Simulation summary

Na2Ta4O11 (R-3c); r²SCAN+U; shear modulus G: 58.1 GPa; Young's modulus: 156 GPa
Zn0.79In0.13Sn0.08O1.15 glass; r²SCAN+rVV10 (remark: a learned potential made the glass); ion-clamped dielectric constant: 4.38; static dielectric constant: 12.9
AlPS4 (P-1); r²SCAN+rVV10; electron DOS effective mass: 2.0 mₑ; CB effective density of states at room temperature: 7.2e+19 cm^-3; E_CB2 − E_CB1: 0.01 eV; effective hole mass: 1.9 mₑ; effective hole mass for density of states calculations: 3.6 mₑ; NV (300 K): 1.7e+20 cm^-3
Ru2PdPt3 (P4/mmm); r²SCAN; theoretical density: 16.9 g/cm3
CsZn4BiAs2 (P4/mmm), at 1 GPa; PBEsol; lowest optical phonon frequency at Γ (imaginary shown as negative): -37.38 cm⁻¹
Sr3Fe2O7 (I4/mmm); r²SCAN; enthalpy of formation: -2.4 eV atom⁻¹
Zn3TeSe2 (33-1) surface (Cc), top layer Zn2TeSe2, then Zn, from the bulk band edges; HSE06; VBM depth below vacuum: 6.0 eV
TiIr2Al8 (Immm); r²SCAN; ⟨q_Bader⟩(Ti): 0.77 e; ⟨q_Bader⟩(Ir): -4.90 e; ⟨q_Bader⟩(Al): 1.13 e
Fm-3m NaCl(100) on Fm-3m Li2O(111); r²SCAN+rVV10 with HSE06 band edges; ΔEv (NaCl relative to Li2O): -2.35 eV; ΔEc (NaCl relative to Li2O): -2.33 eV
Ti3Ni4Ge2Si2 (Immm), +2% biaxial strain in the (001) plane; r²SCAN; cell length a: 3.805 Å; unit cell dimension b: 6.460 Å; c: 12.16 Å; theoretical density: 6.443 g/cm3; ⟨dNN⟩: 2.405 Å; shortest center-to-vertex distance in the Si coordination polyhedron: 2.319 Å
SrPtNiGa2 (P4/nmm), neutral Ni-on-Ga antisite (4-fold site), 30-atom cell, from the pure elements; optB88-vdW (remark: doubtful: it includes the strain energy of another functional's geometry); ΔEf: 1.0 eV
Na5Y4Si4O16F (I-4), holes; r²SCAN+SOC (remark: The holes are so heavy that they may hop rather than move in bands, which the calculation assumes); thermopower at 900 K for a doping level of 1e+18 cm⁻³: 871 uV/K; thermopower at 900 K for a doping level of 1e+19 cm⁻³: 673 uV/K; thermopower at 900 K for a doping level of 1e+20 cm⁻³: 474 uV/K; thermopower at 900 K for a doping level of 1e+21 cm⁻³: 276 uV/K
SrAgP (P63/mmc), P vacancy, in the growth that favours it most; r²SCAN with HSE06 band edges; defect formation energy with EF halfway between the VBM and CBM: 1.81 eV
Rb2Hg3Cl8 (C2/m); r²SCAN+rVV10; number of 4p electrons per rubidium atom in filled states: 6.0; DOS-weighted average of E − E_VBM over occupied Rb 4p states: -8.57 eV; number of 5d electrons per mercury atom in filled states: 9.9; DOS-weighted average of E − E_VBM over occupied Hg 5d states: -5.09 eV; number of 3p electrons per chlorine atom in filled states: 5.6; DOS-weighted average of E − E_VBM over occupied Cl 3p states: -1.28 eV
CrRu6Ga5 (Immm); r²SCAN; number of 4p electrons per gallium atom in filled states: 2.1; centre of gravity of the occupied Ga 4p states with respect to the Fermi energy: -3.81 eV
Cs2Ag2HfTe4 (C222); r²SCAN+rVV10; average volume per atom: 36 Å^3/atom
gamma-B, substitutional carbon (C(B)), site 4g at 0.15 0.23 0, in the growth that favours it most; r²SCAN with HSE06 band edges (remark: further charges may be stable); defect formation energy with EF halfway between the VBM and CBM: 1.72 eV
Ta2NiS4 (P-3m1); r²SCAN+rVV10; Ni 3d contribution to N(EF) in states per eV per Ni atom: 0.40; Ta 5d contribution to N(EF) in states per eV per Ta atom: 0.28; S 3p contribution to N(EF) in states per eV per S atom: 0.060
FeCo3Ni2 (C2/m); PET-OMat-S (machine-learned potential); arithmetic mean of the Voigt and Reuss shear moduli: 82.03 GPa; polycrystalline Young's modulus (Hill): 213.6 GPa; Poisson's ratio νH in the Hill approximation: 0.302; longitudinal acoustic velocity (polycrystalline average): 5.720 km s⁻¹; vt (polycrystal): 3.047 km s⁻¹; θD from elastic constants: 456.2 K
AgCdInSe3 (Cm), yttrium replacing cadmium (Y(Cd)), in the growth that favours it most; r²SCAN+rVV10 with HSE06 band edges; defect formation energy with EF halfway between the VBM and CBM: 1.11 eV
Na2HoErS4 (P2/m); r²SCAN shifted to the HSE06 gap; refractive index n (λ → ∞): 2.21; electronic dielectric constant: 4.90; index of refraction n for 589 nm light: 2.31; long-wavelength refractive-index anisotropy: 0.113; birefringence (λ = 589 nm): 0.140; Abbe coefficient: 16
Mo2SSe3 (P3m1), -3% biaxial strain in the (0001) plane; GW (G₀W₀@PBE); calculated minimum direct band gap: 1.822 eV
Mg6GaSn (P4/mmm); r²SCAN; color coordinate L*: 91; redness (a*): 0.00; CIELAB b*: 1; colour coordinate C* (CIELAB): 1
Sr2GaVO6 (Fm-3m); r²SCAN; mean longitudinal optical phonon energy: 79 meV
LuGa3SiGe3O14 (C2/m); r²SCAN; mean electronic dielectric constant ε∞: 4.252; direction-averaged n(0): 2.062
ScInSe2 (R-3m), CB electrons; HSE06+SOC; thermopower at 900 K for a doping level of 1e+20 cm⁻³: -326 uV/K; thermopower at 900 K for a doping level of 1e+21 cm⁻³: -163 uV/K
Mg4TiN4 (P-1), lithium replacing magnesium (Li(Mg)), site 2i at 0.24 0.98 0.09; DD-RSH-CAM (remark: further charges may be stable); (0/-) thermodynamic transition level above the valence band edge: 1.06 eV; (0/-) thermodynamic transition level below the conduction band edge: 2.19 eV
Sr2O(CN2) (R-3m), holes; r²SCAN+SOC; thermopower at room temperature for a doping level of 1e+18 cm⁻³: 634 uV/K; thermopower at room temperature for a doping level of 1e+19 cm⁻³: 437 uV/K; thermopower at room temperature for a doping level of 1e+20 cm⁻³: 250 uV/K; thermopower at room temperature for a doping level of 1e+21 cm⁻³: 113 uV/K
RbSrPuBr6 (P-31c); HSE06; calculated minimum vertical gap between the valence and conduction bands: 3.57 eV
La4PtAg2In (R-3m); r²SCAN; average volume per atom: 28 Å^3/atom
InSb2S4Cl (C2/m), on the r2SCAN+rVV10 structure; an optimally tuned hybrid with spin-orbit coupling; calculated E_gap: 2.2 eV; vs experiment: band gap = 1.8 eV (UV-vis diffuse reflectance)
CdTe(001) contacted by Mo; r²SCAN; interface energy per unit area: 1.59 J m-2